{"compound": "VPtAl2", "space_group": "P4/mmm", "method": "DFT-r2SCAN", "electronic DOS at the Fermi energy [per eV per atom]": 0.39}
{"compound": "mixed-valence perovskite CsAuI3", "lab value": "volume = 41.49 Å³/atom (297 K, diffraction)", "method": "vdW-DF3-opt2", "volume per atom [Å^3/atom]": 40.0}
{"compound": "Ca4P2O", "space_group": "I4/mmm", "system": "electrons", "method": "r2SCAN + SOC", "S at carrier concentration 1e+18 cm⁻³ and T = 900 K [uV/K]": -523, "S at carrier concentration 1e+19 cm⁻³ and T = 900 K [uV/K]": -327, "S at carrier concentration 1e+20 cm⁻³ and T = 900 K [uV/K]": -150}
{"compound": "LaPt3", "space_group": "Pm-3m", "system": "lattice parameters set to LaSn3 values", "method": "rSCAN", "computed band gap [eV]": 0.00}
{"compound": "Ca5Zn2Sb", "space_group": "I4/mcm", "method": "DFT-r2SCAN", "magnetic moment per atom [Bohr magnetons per atom]": 0.20}
{"compound": "Fe2WSi", "space_group": "P4/mmm", "method": "DFT-r2SCAN", "number of electrons in occupied 3d states per Fe atom": 6.9, "iron 3d band centre (filled states only, Fermi level at zero) [eV]": -2.63, "number of electrons in occupied 5d states per W atom": 5.1, "tungsten 5d band centre (filled states only, Fermi level at zero) [eV]": -3.02, "number of electrons in occupied 3p states per Si atom": 3.0, "silicon 3p band centre (filled states only, Fermi level at zero) [eV]": -5.02}
{"compound": "PbSc2GeO6", "space_group": "R3", "method": "DFT-PBEsol", "incompressibility [GPa]": 155}
{"compound": "Sc3Mn2Pd", "space_group": "P4/mmm", "method": "DFT-PBEsol", "formation energy per atom [eV per atom]": -0.23}
{"compound": "AuAsF6", "space_group": "F-43m", "method": "DFT-r2SCAN", "number of electrons in occupied 5d states per Au atom": 10, "centroid of the occupied Au 5d PDOS (E_VBM = 0) [eV]": -0.33, "number of electrons in occupied 4s states per As atom": 0.6, "centroid of the occupied As 4s PDOS (E_VBM = 0) [eV]": -10.86, "number of electrons in occupied 4p states per As atom": 0.9, "centroid of the occupied As 4p PDOS (E_VBM = 0) [eV]": -7.09}
{"compound": "delafossite YCuO2", "space_group": "R-3m", "system": "Zr incorporated on the Y sublattice (Zr_Y)", "method": "DFT-HSE06", "(+/−) defect level above the top of the valence band [eV]": 3.05, "(+/−) defect level below the bottom of the conduction band [eV]": 0.87}
{"compound": "ScAg2Au8", "space_group": "C2/m", "method": "DFT-r2SCAN", "volume per atom [Å^3/atom]": 17.6}
{"compound": "HoAsSe", "space_group": "Pnma", "method": "DFT-HSE06", "remark": "4f levels left out", "computed band gap [eV]": 0.00}
{"compound": "Ga7N3As3Sb", "space_group": "Imm2", "system": "+2% uniaxial strain along [100], other dimensions held", "method": "DFT-PBEsol", "total energy per atom referenced to zero strain [meV per atom]": 2.803, "stress along the uniaxial loading direction (positive for tension) [GPa]": 2.420}
{"compound": "Ba3In2O5Cl2 (100)", "space_group": "I4/mmm", "system": "atoms: as cut, against: CdTe", "method": "band alignment in G0W0 (on r2SCAN's bands)", "surface G₀W₀ ionisation potential (IP) [eV]": 5.40, "depth of the G0W0 quasiparticle conduction band edge below the vacuum level [eV]": 1.89, "G0W0 conduction band offset relative to CdTe [eV]": 2.60, "one-shot GW hole barrier ΔEv from CdTe [eV]": -0.89, "minimum carrier injection barrier from CdTe in G0W0 [eV]": -0.89}
{"compound": "Hf2TiNi4Sb4", "space_group": "I-42m", "system": "mobile electrons", "method": "r2SCAN + SOC", "remark": "The undoped crystal's own electrons and holes change the coefficient by 10 μV/K or more up to 10¹⁸ per cm³ at 600 K and up to 10¹⁹ at 900 K, and the second set's often at heavier doping and lower temperature too. Those values hang on the gap, and on giving electrons and holes the same relaxation time. HSE06 gives these bands a gap of 0.73 eV", "(PF/τ)_max (300 K) [×10¹⁰ W/(m K² s)]": 16, "(PF/τ)_max (600 K) [×10¹⁰ W/(m K² s)]": 46, "(PF/τ)_max (900 K) [×10¹⁰ W/(m K² s)]": 72}
{"compound": "crystalline IrTc deposited on a-Al2O3", "method": "r2SCAN with HSE06 band edges", "remark": "a learned potential made the glass; doubtful", "p-type Schottky barrier [eV]": 3.426}
{"compound": "Y3NiPt2Pb3", "space_group": "P-62m", "method": "DFT-r2SCAN", "NN Ni–Pb separation [Å]": 2.74, "NN Pt–Pb separation [Å]": 2.92, "NN Y–Pt separation [Å]": 3.03}
{"compound": "Ba2TmO3F", "space_group": "P4/nmm", "method": "r2SCAN shifted to the HSE06 gap", "refractive index at 589 nm (E ⊥ c)": 1.85, "index of refraction for c-polarized light (589 nm)": 1.87}
{"compound": "bismuth niobate (BiNbO4)", "space_group": "I4_1/amd", "method": "DFT-PBEsol", "electron effective mass m* [m_0]": 0.48}
{"compound": "LaPt2Cu3", "space_group": "Cmmm", "method": "DFT-r2SCAN", "Vzz(La) [×10²¹ V/m²]": 7.13, "asymmetry parameter of the electric field gradient at La": 0.89, "magnitude of the La quadrupole coupling constant [MHz]": 35.5, "maximum lanthanum nuclear quadrupole resonance (NQR) frequency [MHz]": 6.96}
{"compound": "Cu2CdGeTe3Se", "space_group": "Cm", "method": "r2SCAN+rVV10", "incompressibility [GPa]": 57}
{"compound": "Cd2Mg2STe3", "space_group": "Pmm2", "method": "DFT-HSE06", "computed smallest direct gap [eV]": 2.126}
{"compound": "Gd8Lu4Al17Si3O45N3", "space_group": "P1", "system": "site: Gd1", "method": "an estimate of Ce³⁺'s light (PBEsol ΔSCF and a learned potential's force constants)", "estimated Ce³⁺ Stokes shift [eV]": 0.29, "estimated FWHM of each of the two Ce³⁺ emission bands at 300 K [meV]": 231}
{"compound": "Pt2AgGe4", "space_group": "C2/m", "method": "DFT-r2SCAN", "electronic DOS at the Fermi energy [per eV per atom]": 0.33}